Q: What does r2SCAN+rVV10 give for Au3Cl4Cs8 [C2/m]?
A: The energy above hull is 81 meV/atom, the cohesive energy is 2.83 eV/atom, the density is 4.27 g/cm³ and the formation energy with spin-orbit coupling is -1.277 eV/atom.

Task: estimate the r2SCAN+rVV10 result for ordered FeTe0.75Se0.25 [Imm2].
Answer: net magnetic moment 0.0 μB per atom

Task: estimate the r2SCAN+rVV10 with HSE06 band edges result for a missing Cs atom in CdCsSe3Y [Cmcm] (remark: further charges may be stable).
Answer: emission width at 300 K (electron capture at charge 0) 0.52 eV

Q: What does r2SCAN+rVV10 with HSE06 band edges give for BaZrN2(001) (P4/nmm)/Sr2Si(001) (Pnma)?
A: The valence offset (film less substrate) is -1.51 eV and the conduction offset (film less substrate) is -0.314 eV.

Task: estimate the r2SCAN+U result for Cu3O14V4Zn [P1].
Answer: Curie temperature 5.2 K, mean field temperature 18 K, Curie Weiss temperature -17 K and magnon bandwidth 13 meV

Task: estimate the r²SCAN result for SrSc2O4 [P21/m] (remark: doubtful).
Answer: hole mass (harmonic mean over directions) 1.103 m_e

Task: estimate the revTPSS result for MoSe3TeV [P3m1].
Answer: largest spin moment on one atom 0.938 μB

Q: What does r2SCAN+D3(BJ) give for Hf5S3Se5Te2 [P3m1] ((0001) biaxial strain, ε = +3%)?
A: The volume is 27 Å³ per atom.

Task: estimate the r²SCAN result for Ir2CoAl [P4/mmm].
Answer: net magnetic moment 0.8 μB per atom

Task: estimate the r²SCAN result for CaO12Sn4Sr3 [Pm] (remark: signs depend on the cell's orientation).
Answer: ions' part of the Pockels coefficient (r62) 0.23 pm/V, ions' part of the Pockels coefficient (r11) -0.14 pm/V, ions' part of the Pockels coefficient (r42) 0.13 pm/V, ions' part of the Pockels coefficient (r21) 0.13 pm/V, ions' part of the Pockels coefficient (r51) 0.10 pm/V and ions' part of the Pockels coefficient (r13) 0.09 pm/V

Task: estimate the r2SCAN+rVV10 result for La6CTe5 [C2/m].
Answer: calculated band gap 0.0 eV

Task: estimate the vdW-DF3-opt2 result for α-arsenic(III) telluride [C2/m].
Answer: bulk modulus 32 GPa
In experiments on it, the bulk modulus is 24 GPa (powder, high-pressure X-ray diffraction).

Task: estimate the r²SCAN result for CaO10P2Ti2 [Fdd2] (remark: signs depend on the cell's orientation).
Answer: Pockels coefficient (r33) -17.4 pm/V, Pockels coefficient (r51) -14.8 pm/V, Pockels coefficient (r13) -9.28 pm/V, Pockels coefficient (r23) -2.83 pm/V and Pockels coefficient (r42) -0.26 pm/V

Q: What does PET-OMat-S (machine-learned potential) give for Ti4Ta4C7N [I-42m] (middle pair)?
A: The interaction energy of the pair (negative for attraction) is 0.019 eV.

Q: What does r²SCAN give for In3Sc2Zn3 [Pmmm]?
A: The states at the Fermi level is 0.42 per eV per atom.

Task: estimate the HSE06 with spin–orbit coupling result for electrons as charge carriers in Al2S3SeZn [P1].
Answer: highest power factor over relaxation time (300 K) 8.1 ×10¹⁰ W/(m K² s), highest power factor over relaxation time (600 K) 27 ×10¹⁰ W/(m K² s) and highest power factor over relaxation time (900 K) 53 ×10¹⁰ W/(m K² s)

Task: estimate the r²SCAN result for Y on GaP(110).
Answer: interface energy -3.47 J/m²

Q: What does HSE06+D3 give for C6Cl2N4S2 [P21/c] (at a pressure of 6 GPa)?
A: The longest distance from S to its first shell of neighbours is 1.580 Å and the change in volume is -21.91 %.

Task: estimate the r²SCAN result for Ni2TiGa [P63/mmc].
Answer: field gradient Vzz (Ni) -3.17 ×10²¹ V/m², field gradient's asymmetry (Ni) 0.00, quadrupole coupling size (Ni) 12.4 MHz, highest NQR line (Ni) 6.20 MHz, field gradient Vzz (Ti) -4.11 ×10²¹ V/m² and field gradient's asymmetry (Ti) 0.00

Task: estimate the r2SCAN+rVV10 result for a film of Rb2P3(001) (Fmmm) on InSb(100) (F-43m).
Answer: work of separation 0.55 J/m², shortest distance across 2.61 Å and interface dipole -3.34 eV

Task: estimate the r2SCAN+rVV10 shifted to the HSE06 gap result for molybdenum(IV) sulfide (MoS2) [P63/mmc].
Answer: calculated onset above band gap 0.42 eV, onset of direct absorption at 10 per μm 2.18 eV, direct absorption at 589 nm 0.00 per μm and efficiency of an ideal solar cell 0.5 μm thick by direct absorption 14.8 %

Q: What does r2SCAN+rVV10 give for La4N2Sb2Se [C2/m]?
A: The states at the Fermi level is 0.16 per eV per atom.

Task: estimate the r2SCAN+rVV10 result for the Pt(111)/K-ended cubic perovskite-structured KMgF3(001) interface (remark: this method failed a lab check: a work of adhesion's change between two substrates).
Answer: work of separation 0.40 J/m², work of adhesion (at most twice the metal's surface energy) 0.40 J/m² and contact angle 144 degrees

Q: What does DFT-LDA give for Cs3ReO4 [I-42m]?
A: The formation energy is -1.9 eV per atom.